Q: What does r²SCAN+U give for the calcium iron tantalum oxide Ca2FeTa2O8 [C2/c, no. 15]?
A: The calculated volume deformation potential of the minimum direct band gap is 2.84 eV, the logarithmic volume derivative of the magnetic moment is -0.01 and the inverse volume compressibility is 99.2 GPa.

Q: What does HSE06 give for Al2SbBi [P-4m2, no. 115]?
A: The calculated smallest direct gap is 1.152 eV.

Q: What does r2SCAN give for ScRu4Sn3 intermetallic [I4/mmm, no. 139]?
A: The partial DOS of Sc 3d states at EF per eV and Sc atom is 0.16, the partial DOS of Ru 4d states at EF per eV and Ru atom is 0.24, the partial DOS of Sn 5s states at EF per eV and Sn atom is 0.009 and the partial DOS of Sn 5p states at EF per eV and Sn atom is 0.066.

Task: estimate the r²SCAN+rVV10 result for AuRbSe2S [C2/c, no. 15].
Answer: shortest Se–S bond length 2.27 angstrom, shortest Au–Se bond length 2.42 angstrom and shortest Rb–Se bond length 3.39 angstrom

Q: What does r²SCAN + spin-orbit coupling give for TiCo2Au intermetallic [P4/mmm, no. 123]?
A: The m_orb(Au) for M ∥ c is -0.010 μB.

Q: What does r2SCAN give for substitutional Ir on the Si site (Ir_Si) in chalcopyrite zinc silicon arsenide (1-in-8 replacement) (remark: doubtful)?
A: The substitution energy E_sub is 1.53 eV.

Q: What does r²SCAN + spin-orbit coupling give for Cr3TiGe2C2 [P3m1, no. 156]?
A: The magnetization due to electron spin is 0.21 T.

Q: What does r2SCAN give for Sc4In3Si [Pmm2]?
A: The Vzz at the Si nucleus is -1.36 ×10²¹ V/m² and the asymmetry parameter of the electric field gradient at Si is 0.83.

Q: What does r2SCAN give for RbNaNiAs2 [Cmcm]?
A: The calculated bandgap energy is 0.40 eV.

Q: What does PBEsol give for YAlO3 (yttrium orthoaluminate) [Imma, no. 74] (uniaxial [100] strain of -3%, laterally clamped)?
A: The lowest ω_opt(Γ) (< 0 if imaginary) is 106.8 cm^-1, the orientationally averaged electronic relative permittivity εr,∞ is 4.269 and the orientationally averaged refractive index in the long-wavelength limit is 2.066.
As measured, unstrained YAlO3 (Pnma) has a refractive index of 1.95 (298 K, Ce-activated). As measured, unstrained YAlO3 (orthorhombic distorted perovskite (Pbnm), Pnma) has an electronic permittivity of 3.625 (single crystal, along b, 300 K, spectroscopic ellipsometry).

Q: What does r2SCAN give for the yttrium palladium gallium germanide Y2Pd4Ga3Ge [P-4m2, no. 115]?
A: The width of the hyperbolic frequency range is 0.00 eV and the average interband contribution to Im(ε) in the 800–2500 nm range is 45.

Task: estimate the HSE06 result for neutral O at an interstitial site (O_i) in Ti7Co6 intermetallic [R-3m, no. 166] (supercell size: 52 atoms).
Answer: average DOS within approximately ±0.4 eV of the Fermi level 0.685 states/eV per atom

Task: estimate the r²SCAN+rVV10 result for C9H19Cl2N3O5Pt [P-1].
Answer: shortest N–H bond length 1.02 angstrom, shortest H–C bond length 1.09 angstrom, shortest C–O bond length 1.22 angstrom, shortest N–C bond length 1.33 angstrom, smallest carbon–carbon separation d_min 1.51 angstrom and shortest Pt–O bond length 2.01 angstrom

Task: estimate the r2SCAN result for BaMg3Ga intermetallic [P2_1/m, no. 11].
Answer: bulk modulus B 28 GPa

Task: estimate the G0W0+BSE result for the potassium osmium aluminum hydride KOsAlH6 [P312, no. 149].
Answer: n(589 nm) with excitonic effects 2.098

Q: What does r²SCAN+rVV10 give for the tungsten molybdenum selenide W7MoSe16 [P-6m2, no. 187] (at a temperature of 600 K)?
A: The median mean free path of heat carriers is 86 nm, the median group velocity of heat-carrying phonons is 2.7 km/s and the median heat-carrier lifetime is 27 ps.

Q: What does LDA give for MgCoPtIn intermetallic [P4/mmm, no. 123] (SL with (m, n) = (1, 1))?
A: The average DOS within approximately ±0.4 eV of the Fermi level is 0.648 states/eV per atom.

Q: What does r²SCAN+U give for CuTiP2O8 [P1, no. 1]?
A: The E above hull is 45 meV/atom and the ρ_calc is 3.47 g/cm3.

Task: estimate the r2SCAN result for Rb3LuAs2O8 [P-3m1, no. 164].
Answer: calculated minimum direct band gap 4.70 eV

Task: estimate the r²SCAN+U+rVV10 result for the francium vanadium iodide Fr2VI5 [Fmm2, no. 42].
Answer: ΔE to next VB (same spin) 0.03 eV

Q: What does r2SCAN give for Sr12Pd6In intermetallic [Im-3, no. 204]?
A: The mean atomic volume is 34.7 A^3/atom.

Q: What does r2SCAN give for Pd14InGa [P4/mmm]?
A: The Vzz at the In nucleus is -1.32 ×10²¹ V/m², the asymmetry parameter of the electric field gradient at In is 0.00, the magnitude of CQ(In) is 24.7 MHz, the frequency of the uppermost In NQR line is 4.12 MHz, the Vzz at the Ga nucleus is -1.61 ×10²¹ V/m² and the asymmetry parameter of the electric field gradient at Ga is 0.00.

Task: estimate the r²SCAN+rVV10 result for CuHg8Zn3Se12 [P1].
Answer: mean atomic volume 26.2 A^3/atom

Task: estimate the r2SCAN result for GaGeO3 [P-31m, no. 162].
Answer: phononic thermal conductivity κph parallel to the crystallographic a axis at 300 K from the BTE at the r2SCAN level 43.47 W/m-K, BTE-calculated b-direction phonon thermal conductivity κph at 300 K in r2SCAN 43.47 W/m-K, c-axis phonon thermal conductivity κph at T = 300 K (Boltzmann transport equation, r²SCAN meta-GGA) 21.65 W/m-K, cutoff MFP giving half of the total lattice thermal conductivity at 300 K by the BTE with the r2SCAN meta-GGA 261.6 nm, isotopically pure average lattice thermal conductivity at 300 K (r2SCAN, BTE) 37.06 W/m-K and τ_4ph⁻¹/τ_tot⁻¹ for heat-carrying modes (r2SCAN-BTE, T = 300 K) 3.0 %

Q: What does r2SCAN give for TiNb3Al2C2 [P3m1]?
A: The volume-normalized absorption cross section of a small nanosphere in water (400–700 nm) is 12 μm²/μm³ and the volume-normalized absorption cross section of a small nanosphere in water (700–1350 nm) is 5.3 μm²/μm³.

Q: What does PET-OMat-S (machine-learned potential) give for CaVPt2Sn intermetallic [I-4m2, no. 119]?
A: The bulk modulus B is 95 GPa.

Q: What does HSE06 give for Tl2BiAuBr6 [P1]?
A: The calculated bandgap energy is 3.11 eV.

Task: estimate the r2SCAN result for the indium gallium chromium sulfide InGa2CrS6 [C2/c, no. 15].
Answer: ⟨q_Bader⟩(In) 1.49 e, ⟨q_Bader⟩(Ga) 1.35 e, ⟨q_Bader⟩(Cr) 1.45 e and ⟨q_Bader⟩(S) -0.94 e

Task: estimate the r2SCAN result for Co7Ga3 intermetallic [C2/m, no. 12].
Answer: shortest Co–Ga bond length 2.42 angstrom and smallest cobalt–cobalt separation d_min 2.43 angstrom

Task: estimate the r2SCAN result for zinc silicate-II (remark: signs depend on the cell's orientation).
Answer: optical-phonon contribution to the Pockels tensor element r63 -0.10 pm/V and optical-phonon contribution to the Pockels tensor element r41 0.08 pm/V

Q: What does r2SCAN give for RhZn7 intermetallic [Fm-3m, no. 225]?
A: The mean atomic volume is 13.8 A^3/atom.

Q: What does r²SCAN+rVV10 give for the yttrium scandium antimonide YSc3Sb4 [Cmmm, no. 65]?
A: The density of states at the Fermi level with spin-orbit coupling is 0.13 per eV per atom.